Calculated properties

Task: estimate the r²SCAN+rVV10 result for rhombohedral calcium molybdenum telluride CaMo$_{6}$Te$_{8}$ (#148).
Answer: average atomic basin volume of calcium from Bader analysis 15.0 Å3, average atomic basin volume of molybdenum from Bader analysis 15.4 Å3 and average atomic basin volume of tellurium from Bader analysis 33.2 Å3

Task: estimate the HSE06 with spin–orbit coupling result for Si0.875Ge0.125/Ge on Si(110).
Answer: conduction band offset of Ge with respect to Si$_{0.875}$Ge$_{0.125}$ 0.111 eV, valence band offset of Si$_{0.875}$Ge$_{0.125}$ with respect to Ge -0.954 eV, theoretical bandgap of Si$_{0.875}$Ge$_{0.125}$ 1.016 eV and theoretical bandgap of Ge 0.173 eV

Q: What does SevenNet-0 (machine-learned potential) give for Sc2Rh4Ni2BC (P4/mmm) (1 + 1 superlattice)?
A: The polycrystalline shear modulus in the Voigt-Reuss-Hill approximation is 36.01 GPa, the VRH-averaged elastic modulus E is 101.4 GPa, the stiffness matrix element C11 is 287.1 GPa, the stiffness matrix element C12 is 114.7 GPa, the stiffness matrix element C13 is 134.4 GPa and the stiffness matrix element C33 is 323.5 GPa.

Task: estimate the HSE06 with spin–orbit coupling result for NbSe2Cl2 (P-1).
Answer: electrical conductivity per relaxation time σ/τ of the undoped material at 900 K 0.00012 ×10¹⁸ per Ω m s

Task: estimate the r2SCAN result for rhombohedral LiNbO$_{3}$ (#161).
Answer: maximum Pockels coefficient r$_{max}$ 27.1 pm/V, (n³r)_max 285 pm/V and largest electro-optic n³r normalised to the permittivity along the field 11.1 pm/V

Task: estimate the r2SCAN result for rhombohedral hafnium titanium selenide HfTi$_{4}$Se$_{8}$ (#166).
Answer: μ_0M_s 0.045 T and spin polarisation at the Fermi level 13 %

Q: What does r2SCAN give for olivine-type MgAl$_{2}$S$_{4}$ (300 K)?
A: The κ-weighted median phonon group velocity for transport along the most conductive direction is 2.9 km/s and the median τ$_{ph}$ (heat carriers, highest-κ direction) is 8.4 ps.

Task: estimate the r²SCAN with spin–orbit coupling result for conduction-band electrons in rhombohedral silver bismuth titanium sulfide Ag$_{3}$Bi$_{3}$TiS$_{8}$ (#166) (remark: The undoped crystal's own electrons and holes change the coefficient by 10 μV/K or more up to 10¹⁹ per cm³ at 600 K and up to 10²⁰ at 900 K, and the second set's often at heavier doping and lower temperature too. Those values, of which some even have their sign reversed, hang on the gap, and on giving electrons and holes the same relaxation time. r2SCAN usually makes a gap too narrow. HSE06 gives these bands a gap of 0.89 eV).
Answer: peak τ-scaled power factor σS²/τ at 300 K 40 ×10¹⁰ W/(m K² s), peak τ-scaled power factor σS²/τ at 600 K 51 ×10¹⁰ W/(m K² s) and peak τ-scaled power factor σS²/τ at 900 K 50 ×10¹⁰ W/(m K² s)

Q: What does HSE06 give for cubic europium chromium hydride Eu$_{2}$CrH$_{6}$ (#225)?
A: The theoretical single-spin-channel band gap is 4.47 eV.

Q: What does r2SCAN give for double perovskite Ba$_{2}$YNbO$_{6}$ (biaxially strained by +1.6% in the (001) plane) (remark: without LO-TO splitting)?
A: The top zone-centre optical mode is 788 cm^-1.
Experimentally, unstrained Ba2YNbO6 (Fm-3m) has a highest zone-centre phonon of 806 cm⁻¹ (powder, Raman).

Q: What does r2SCAN give for tetragonal Ti$_{2}$Fe$_{2}$CoRhAl$_{2}$ (#115)?
A: The theoretical lowest direct bandgap is 0.22 eV.

Q: What does r2SCAN give for a single Mg ↔ V site swap in β-Mg$_{2}$V$_{2}$O$_{7}$ (charge: 0)?
A: The formation energy of a pair of neighbouring anti-site defects is 2.91 eV.

Q: What does r2SCAN give for cubic intermetallic ScTaRuRh (#216)?
A: The g(E$_{F}$) is 0.77 per eV per atom.

Q: What does r2SCAN give for cubic Be$_{4}$B$_{6}$O$_{13}$ (#217)?
A: The ion-clamped dielectric constant (r²SCAN) is 2.88.

Q: What does CHGNet 0.3.0 (machine-learned potential) give for tetragonal cerium iron germanide CeFeGe$_{3}$ (#107) (+2% [001] uniaxial strain)?
A: The lowest zone-center optical phonon frequency (negative if imaginary) is 52.42 cm^-1.

Q: What does WC give for CdPbN2 (I-42d)?
A: The average volume per atom is 17.2 Å³ per atom.

Q: What does r2SCAN give for NaP (P212121)?
A: The electron Fröhlich parameter α$_{e}$ is 1.36, the binding energy of the electron polaron is 28 meV, the polaron mass for electrons is 0.59 m0, the valence-band Fröhlich constant is 1.52, the binding energy of the hole polaron is 31 meV and the effective mass of the hole polaron is 0.91 m0.

Task: estimate the r2SCAN result for cubic sodium strontium aluminum hydride NaSrAlH$_{6}$ (#216).
Answer: shortest Al–H bond length 1.73 Å, shortest Na–H bond length 2.62 Å and shortest Sr–H bond length 2.62 Å

Q: What does r2SCAN give for rhombohedral intermetallic BaMgPdAu (#160)?
A: The average atomic basin volume of barium from Bader analysis is 29.3 Å3, the average atomic basin volume of magnesium from Bader analysis is 8.3 Å3, the average atomic basin volume of palladium from Bader analysis is 32.0 Å3 and the average atomic basin volume of gold from Bader analysis is 34.6 Å3.

Q: What does GFN1-xTB (tight binding) give for rhombohedral bismuth telluride Bi$_{4}$Te$_{3}$ (#166) (remark: without LO-TO splitting)?
A: The top zone-centre optical mode is 186 cm^-1.

Task: estimate the PBEsol result for tetragonal iron cobalt germanide Fe$_{2}$CoGe (#123).
Answer: calculated density 8.924 g cm⁻³, nearest-neighbor distance averaged over all atoms 2.459 Å, lattice constant a 3.477 Å, lattice parameter c 3.743 Å and mean distance between the cobalt site and the 8 closest atoms 2.507 Å

Task: estimate the r²SCAN+rVV10 with HSE06 band edges result for Pm-3m HfRu(110) on P-3m1 ZrS2(0001) (remark: this method failed a lab check: a barrier's change between two metals on one substrate).
Answer: electron Schottky barrier 0.20 eV and hole Schottky barrier 1.47 eV

Task: estimate the r²SCAN+rVV10 with HSE06 band edges result for v$_{S}$ in bulk Janus 3R-MoSeS.
Answer: number of unpaired spins in charge state 0 0.00, number of unpaired spins in charge state -1 1 and number of unpaired spins in charge state -2 2

Q: What does r²SCAN+rVV10 give for Na2ThSnTe4 (P2/m)?
A: The m$_{e}$*[010] is 0.50 m0, the effective electron mass m*$_{e}$ (∥ [101]) is 0.59 m0 and the effective electron mass m*$_{e}$ (∥ [10$\bar{1}$]) is 8.7 m0.